DFT results

formula & space group & system & method & remark & result & observed \\
\hline
La6In2C & Fm-3m & - & DFT (r2SCAN) & - & magnetic moment per atom 0.2 Bohr magnetons per atom & - \\
orthorhombic Li2CN2 & No. 43 & - & r²SCAN+rVV10 & - & calculated lowest direct bandgap 5.01 eV & - \\
In2GaPAs2 & I-4m2 & - & DFT-PBEsol & - & lattice parameter a 4.153 Å; lattice constant c 17.66 Å; ρ_calc 5.236 g/cm³; mean nearest-neighbour distance 2.513 Å & - \\
zincblende ZnS & - & under biaxial strain of -1.2% in the (001) plane & Stillinger-Weber (force field) & without LO-TO splitting & ω_max(Γ) 478 cm-1 & unstrained ZnS (F-43m): highest zone-centre phonon = 277 cm⁻¹ (Raman scattering at room temperature) \\
Ti5Rh4Pb2 & I4/mmm & - & r²SCAN+rVV10 & - & mean atomic volume 18 Å^3/atom & - \\
tetragonal SrCuSbF & No. 129 & - & DFT-PBEsol & - & electrical resistivity of a square nanowire 8 nm wide at 300 K 36.4 μΩ cm & - \\
tetragonal PbLa2S4 & No. 122 & - & DFT (r2SCAN) & - & ρ_calc 5.95 g/cm³; energy relative to competing phases 14 meV per atom; E_coh 5.19 eV per atom & - \\
cubic KSrSb2O6 & No. 225 & - & DFT (r2SCAN) & - & plasma energy (minimum over polarisation directions) 4.15 eV; flat-surface solar absorptance 39 % & - \\
rhombohedral ordered Sc0.5Al0.5N & No. 160 & +1.6% axial strain along [1-100] at fixed cross-section & LAK & - & calculated direct gap Eg,dir 3.793 eV & - \\
monoclinic CoSiF6 & No. 12 & - & r²SCAN+U & - & maximum local magnetic moment 2.67 μ_B; magnetization 0.00 T; energy advantage of parallel spin alignment over the best alternative arrangement -1 meV per magnetic atom & - \\
monoclinic As2TeS2 & No. 14 & - & r²SCAN+rVV10 & - & E_f -0.1 eV per atom & - \\
rock-salt HfC & Fm-3m & +3% shear strain between [001] and [110] & DFT (LDA) & - & density of states within about 0.2 eV of the Fermi energy 0.144 states/eV per atom; free-carrier plasma energy averaged over all directions 3.563 eV; product of resistivity and electron mean free path, averaged over directions 27.51 10⁻¹⁶ Ω m²; strain-induced change in total energy 6.019 meV per atom; shearing stress 5.345 GPa & - \\
rhombohedral SbAs & No. 160 & sheared by +3% between the [11-20] and [0001] axes & SevenNet-l3i5 (machine-learned potential) & - & strain-induced change in total energy 1.554 meV per atom; shearing stress 0.619 GPa & - \\
trigonal La2GdN3 & No. 164 & - & DFT (r2SCAN) & - & E_f -1.6 eV per atom & - \\
BiSF & P4/nmm & - & r²SCAN+rVV10 with independent particles and r²SCAN+rVV10's gap & - & high-frequency dielectric constant ε∞ in the independent-particle approximation 11.03; polarization anisotropy of the absorption onset 0.19 eV & - \\
monoclinic Hg3SnF6 & No. 14 & gap: G0W0, wavelength: 589, thickness: 500 & r²SCAN with independent particles and G0W0's gap, at 589 nm & - & n at 589 nm (for ħω < direct Eg) 1.88; optical birefringence at λ = 589 nm (provided ħω is below the direct bandgap) 0.527 & - \\